{"formula": "Zr8Ir5RhNi2", "sg": "Cm", "xc": "DFT (PBEsol)", "density ρ [g/cm3]": 11.31, "average nearest-neighbor distance [Å]": 2.653, "unit cell dimension a [Å]": 10.59, "length of lattice vector b [Å]": 8.674, "cell length c [Å]": 8.034, "∠(a, c) of the conventional cell [degrees]": 130.5}
{"formula": "Ta₄CoZn intermetallic", "sg": "P4/mcc, No. 124", "xc": "r2SCAN meta-GGA", "CIE 1976 lightness": 79, "colour parameter a*": 0.00, "b* (CIELAB color)": 5, "CIELAB chroma C*": 5}
{"formula": "CeCl₃F", "sg": "C2/m, No. 12", "xc": "r2SCAN+rVV10 shifted to the HSE06 gap", "theoretical E_onset − Eg [eV]": 0.19, "absorption threshold for vertical transitions at α = 10 μm⁻¹ [eV]": 2.40, "direct-transition absorption coefficient α(589 nm) [per μm]": 0.00, "ideal solar conversion efficiency of a 0.5 micron thick PV cell without phonon-assisted absorption [%]": 15.7}
{"formula": "P6₃/mmc MoTe₂(0001) on top of C2/c ZnSiO₃(110)", "xc": "r2SCAN+rVV10", "work of separation per unit area [J m⁻²]": 0.402, "shortest nearest-neighbour distance across the interface [Å]": 2.93, "interface dipole [eV]": -0.658}
{"formula": "SrBi2TiO6", "sg": "R3", "case": "at 12 GPa", "xc": "TPSS", "theoretical Eg [eV]": 2.85}
{"formula": "amorphous La0.6Be0.4O1.3 on GaN", "xc": "r2SCAN with hybrid band edges", "remark": "a learned potential made the glass; this method failed a lab check: barrier for electrons", "Ec(insulator) - Ec(semiconductor) [eV]": 1.745}
{"formula": "YCuZnAs₂ (yttrium copper zinc arsenide)", "sg": "P3m1, No. 156", "xc": "r2SCAN + SOC", "remark": "The undoped crystal's own electrons and holes change the coefficient by 10 μV/K or more up to 10¹⁸ per cm³ at 300 K, up to 10¹⁹ at 600 K and up to 10²⁰ at 900 K, and the second set's often at heavier doping and lower temperature too. Those values hang on the gap, and on giving electrons and holes the same relaxation time. r2SCAN usually makes a gap too narrow. HSE06 gives these bands a gap of 0.37 eV", "intrinsic Seebeck coefficient along the a axis at 300 K [uV/K]": 81, "intrinsic Seebeck coefficient along the a axis at 600 K [uV/K]": 18, "intrinsic Seebeck coefficient along the a axis at 900 K [uV/K]": -9, "intrinsic c-axis thermopower at 300 K [uV/K]": -134, "intrinsic c-axis thermopower at 600 K [uV/K]": -24, "intrinsic c-axis thermopower at 900 K [uV/K]": 50}
{"formula": "ilmenite-type ZnSnO₃", "lab value": "optical gap 3.7 eV (at an unstated temperature, by optical absorption)", "xc": "HSE06 hybrid DFT", "theoretical Eg [eV]": 3.29}
{"formula": "HfWS2Te2", "sg": "P3m1", "xc": "rVV10", "lowest Γ-point phonon frequency excluding acoustic modes (imaginary reported as negative) [1/cm]": 19.08}
{"formula": "ordered W₀.₈₇₅Mo₀.₁₂₅", "sg": "Im3̄m, No. 229", "xc": "r2SCAN meta-GGA", "remark": "metallic, and in good metals electrons carry most of the heat", "electronic thermal conductivity from the Wiedemann–Franz law at 300 K [W/m·K]": 140, "B/G": 2.04, "speed of longitudinal sound waves [km s⁻¹]": 5.36, "transverse elastic wave velocity vt [km s⁻¹]": 2.92, "average elastic wave velocity vm [km s⁻¹]": 3.26, "Debye characteristic temperature [K]": 386, "amorphous limit of the lattice thermal conductivity [W/m·K]": 0.99}
{"formula": "SrRhO₃ (strontium rhodium oxide)", "sg": "Imma, No. 74", "xc": "TASK", "maximum local spin moment [μB]": 0.620}
{"formula": "glassy O₀.₅₇₁₄In₀.₁₄₂₉Ga₀.₁₄₂₉Zn₀.₁₄₂₉", "case": "As_{Ga} defect", "xc": "HSE06 hybrid DFT", "remark": "this method missed its lab check; a learned potential made the glass; only 3 of 6 sites gave a value", "standard deviation of the site distribution of vertical levels for the -1 to 0 transition, referenced to the valence band top [eV]": 0.12}
{"formula": "Bi₃In₅O₁₂ (bismuth indium oxide)", "sg": "Ia3̄d, No. 230", "xc": "r2SCAN shifted to the HSE06 gap", "refractive index in the long-wavelength limit": 2.24, "ε_inf": 5.00, "refractive index at 589 nm": 2.33, "Vd": 17, "absorption threshold for vertical transitions at α = 1 μm⁻¹ [eV]": 3.74, "theoretical E_onset − Eg [eV]": 0.12}
{"formula": "Rb₂S₃ (rubidium sulfide)", "sg": "Cmc2₁, No. 36", "xc": "HSE06 hybrid DFT", "theoretical lowest direct bandgap [eV]": 2.45}
{"formula": "CuMgZn2Se4", "sg": "I-42m", "xc": "r2SCAN meta-GGA", "mean force-constant self-term for Cu [N/m]": 85, "mean force-constant self-term for Mg [N/m]": 92, "mean force-constant self-term for Zn [N/m]": 91, "mean force-constant self-term for Se [N/m]": 122}
{"formula": "C5H6F6O2", "sg": "P1", "xc": "r2SCAN+rVV10", "formation energy relative to the convex hull [meV/atom]": 245, "cohesive energy Ec [eV per atom]": 4.38, "density ρ [g/cm3]": 2.03}
{"formula": "Mg/β-Ga₂O₃(100)", "xc": "r2SCAN meta-GGA", "interfacial energy [J m⁻²]": -4.96}
{"formula": "Rb2K3IO6", "sg": "C2/m", "xc": "r2SCAN meta-GGA", "hole eff. mass (20° from c) [m₀]": 5.6, "hole effective mass mh* at 20° from the (100) normal [m₀]": 16, "mh* (∥ b) [m₀]": 43}
{"formula": "NiPdSi (nickel palladium silicide)", "sg": "P4/nmm, No. 129", "xc": "DFT-LDA", "volume per atom [A^3/atom]": 12.1}
{"formula": "monoclinic Nb6C5", "sg": "C2/m", "xc": "r2SCAN meta-GGA", "enthalpy of formation [eV per atom]": -0.70}
{"formula": "CuCr(PO₄)₂", "sg": "P2₁/m, No. 11", "xc": "r2SCAN+U", "avg. Bader charge (Cu) [e]": 1.36, "avg. Bader charge (Cr) [e]": 2.14, "avg. Bader charge (P) [e]": 3.87, "avg. Bader charge (O) [e]": -1.41}
{"formula": "Cu₂CrBr₆ (copper chromium bromide)", "sg": "R3, No. 146", "case": "on the lattice of Cu2CrCl6", "xc": "rev-vdW-DF2", "density of states within about 0.2 eV of the Fermi energy [states/eV per atom]": 0.602, "spin polarisation in the vicinity of the Fermi level [%]": 54.51, "maximum local spin moment [μB]": 2.771}
{"formula": "half-Heusler MgCuSn", "xc": "r2SCAN meta-GGA", "CIE 1976 lightness": 55, "colour parameter a*": 22, "b* (CIELAB color)": -31, "CIELAB chroma C*": 38}
{"formula": "La₃YSc₂O₆ (lanthanum yttrium scandium oxide)", "sg": "C2/m, No. 12", "case": "+1% uniaxial strain along [001], other dimensions held", "xc": "DFT (PBEsol)", "density of states within about 0.4 eV of the Fermi energy [states/eV per atom]": 0.342, "strain energy [meV/atom]": 1.141, "applied uniaxial stress (σ > 0 for tension) [GPa]": 2.068}